Calculated properties

Calculations on Tl2ZrI4Cl2 (C2/m) with r2SCAN+rVV10 yield a volume per atom of 34.9 Å3/atom.
In the lab, ZnSnAs2 (I-42d) shows a volume of 25.04 Å³/atom (diffraction). Calculations on chalcopyrite zinc tin arsenide (I-42d) with revPBE yield a volume per atom of 26.9 Å3/atom.
Calculations on Pb2ScInBr8 (P2/m) with r2SCAN+rVV10 yield a volume per atom of 34.4 Å3/atom.
Calculations on Sr2CuRuFe2Si4 (C222) with r2SCAN+rVV10 yield a volume per atom of 17.4 Å3/atom.
Calculations on Tl2Cr2GeTe6 (C2/m) with r2SCAN+rVV10 yield a volume per atom of 29.4 Å3/atom.
In the lab, RbAu3Ga2 (Pnma) shows a volume of 21.82 Å³/atom (293 K, diffraction). With r2SCAN, we obtain for RbAu3Ga2 (Pnma) a volume per atom of 22.2 Å3/atom.
With r2SCAN+rVV10, we obtain for AgMgGaSe3 (Cm) a volume per atom of 25.1 Å3/atom.
In the lab, unstrained CuAsS (Pnma) shows a volume of 19.37 Å³/atom (diffraction). With PBEsol+D3(BJ), we obtain for CuAsS (P-3m1) (under biaxial strain of -2.4% in the (10-10) plane) a volume per atom of 18.0 Å3/atom.
With r2SCAN+rVV10, we obtain for Cs3Mg2Br7 (I4/mmm) a volume per atom of 33.6 Å3/atom.
Calculations on Ta5NbC4 (P4/m) (pressure: 3 GPa) with r2SCAN yield a volume per atom of 11.9 Å3/atom.
With r2SCAN, we obtain for Ca2CuO2Br (R-3m) a volume per atom of 19.1 Å3/atom.
As measured, FeN (F-43m) has a volume of 9.99 Å³/atom (diffraction). Calculations on FeN (I4/mmm) with LDA yield a volume per atom of 7.7 Å3/atom.